Calculated properties

According to MS1, UPd2Si2 (space group I4/mmm, #139) has an average volume per atom of 16.4 A^3/atom. As measured, it has a volume of 17.67 Å³/atom (diffraction). According to DFT-LDA, VMnFeMg (space group F-43m) (remark: doubtful) has a calculated E_gap of 0.00 eV. At the r2SCAN meta-GGA level, VFe5Al2 (space group I4/mmm, #139) shows an average volume per atom of 12.5 A^3/atom. At the vdW-DF-C09 level, Cd2SnGeP2Sb2 (space group C2) (on the lattice of Cd2SnGeP2As2) shows a calculated E_gap of 0.16 eV. At the r2SCAN meta-GGA level, Cu3IrO5 (space group P-1, #2) shows an enthalpy of formation of -0.63 eV per atom. At the DFT (PBEsol) level, Sb4As2SeS2 (space group P1, #1) (chemically ordered, P1) shows a calculated E_gap of 0.00 eV. At the r2SCAN+rVV10 level, spinel CdAl2Se4 shows a calculated E_gap of 2.08 eV. As measured, CdAl2Se4 (I-4) has a band gap of 3.08 eV (13 K, optical energy gap). According to HSE06 hybrid DFT, Be2Sn2As3P (11-1) (space group C2, #5) (As termination above Sn, from the bulk band edges) has a valence band maximum below the vacuum level of 5.36 eV. At the r2SCAN+U+rVV10 level, C10H22CoN4O16P4 (space group P-1, #2) shows a number of electrons in occupied 2p states per C atom of 2.7, a VBM-referenced center of mass of the occupied C 2p partial DOS of -5.54 eV, a number of electrons in occupied 3p states per P atom of 1.3, a VBM-referenced center of mass of the occupied P 3p partial DOS of -5.94 eV, a number of electrons in occupied 2p states per O atom of 5.0 and a VBM-referenced center of mass of the occupied O 2p partial DOS of -3.84 eV. According to r2SCAN+U and HSE06, CoTiF6 (space group R-3, #148) has a total (electronic + ionic) dielectric constant of 7.1. At the r2SCAN meta-GGA level, TiAgAl6 (space group P-6m2, #187) shows an EFG V_zz (Ti) of -0.59 ×10²¹ V/m², an EFG asymmetry parameter η at the Ti site of 0.00, a Ti quadrupolar coupling constant C_Q (absolute value) of 3.54 MHz, a highest pure quadrupole resonance frequency of titanium of 0.758 MHz, an EFG V_zz (Ag) of 0.42 ×10²¹ V/m² and an EFG asymmetry parameter η at the Ag site of 0.00. At the r2SCAN+U level, MnGaTaO6 (space group P42nm) shows a number of electrons in occupied 3d states per Mn atom of 4.7, a VBM-referenced center of mass of the occupied Mn 3d partial DOS of -4.26 eV, a number of electrons in occupied 4s states per Ga atom of 0.5, a VBM-referenced center of mass of the occupied Ga 4s partial DOS of -6.40 eV, a number of electrons in occupied 4p states per Ga atom of 0.7 and a VBM-referenced center of mass of the occupied Ga 4p partial DOS of -4.44 eV. At the HSE06 hybrid DFT level, GaAl5NAs5 (space group P3m1, #156) shows a crystal density of 3.974 g/cc, a mean nearest-neighbour distance of 2.306 Å, a cell parameter a of 3.881 Å, a cell length c of 19.00 Å and an average N-site bond length (4 nearest neighbors) of 2.173 Å. At the r2SCAN meta-GGA level, the (10-10) surface of Sc4InN3 (space group P63/mmc) (remark: on (10−10), next to In and Sc) shows a final-state energy for H2 dissociation onto adjacent sites (r2SCAN) of -0.61 eV. At the r2SCAN+rVV10 with HSE06 band edges level, an interstitial C atom (C_{i}) in 2H-WS2 (under the most favorable growth conditions for the defect) shows a formation energy (charge +1, Fermi level at VBM) of 4.08 eV, a formation energy (charge 0, Fermi level at VBM) of 3.74 eV, a formation energy (charge -1, Fermi level at VBM) of 4.37 eV and a formation energy (charge -2, Fermi level at VBM) of 5.56 eV. According to BEEF-vdW, Co6NiTa2Si2 (space group P3m1) has an enthalpy of formation of -0.20 eV per atom. At the BEEF-vdW level, CaLa2Li3 (space group P4/mmm, #123) shows an enthalpy of formation of 0.09 eV per atom. According to r2SCAN meta-GGA, W3Zn2CdGe6 (space group Fmmm, #69) has a calculated E_gap of 0.00 eV. According to r2SCAN+rVV10 shifted to the HSE06 gap, KAl2Br7 (space group P21/c, #14) has a RI (long-wavelength limit) of 1.73, an electronic contribution to the dielectric constant of 3.00, a refractive index n (λ = 589 nm) of 1.76, a birefringence in the long-wavelength limit of 0.007, an optical birefringence at 589 nm of 0.007 and a ν_d of 36. At the r2SCAN with spin–orbit coupling level, p-type conduction in KNa2BN2 (space group I4/mmm, #139) shows a thermoelectric power at 600 K and a carrier density of 1e+18 cm⁻³ of 826 μV/K, a thermoelectric power at 600 K and a carrier density of 1e+19 cm⁻³ of 628 μV/K, a thermoelectric power at 600 K and a carrier density of 1e+20 cm⁻³ of 429 μV/K and a thermoelectric power at 600 K and a carrier density of 1e+21 cm⁻³ of 232 μV/K. At the r2SCAN meta-GGA level, LaCuMg2S4 (space group Cmcm, #63) shows a VBM-referenced center of mass of the occupied S 3p partial DOS of -2.99 eV. At the r2SCAN meta-GGA level, HfVMnC (space group I4mm, #107) shows an average volume per atom of 13.3 A^3/atom. According to mBJ, Zn2TiO4 (space group Imma, #74) (constrained to the Zn2HfO4 lattice) has a calculated E_gap of 2.72 eV. As measured, unstrained Zn2TiO4 (cubic inverse spinel, Fd-3m) has an optical gap of 3.44 eV (direct Tauc plot, phase assigned within multiphase powder, diffuse reflectance Tauc plot). At the r2SCAN meta-GGA level, Mg2RuIrP2 (space group Ibam) shows an EFG V_zz (Mg) of -1.95 ×10²¹ V/m², an EFG asymmetry parameter η at the Mg site of 0.01, a Mg quadrupolar coupling constant C_Q (absolute value) of 9.37 MHz, a highest pure quadrupole resonance frequency of magnesium of 2.81 MHz and an EFG asymmetry parameter η at the Ru site of 0.87.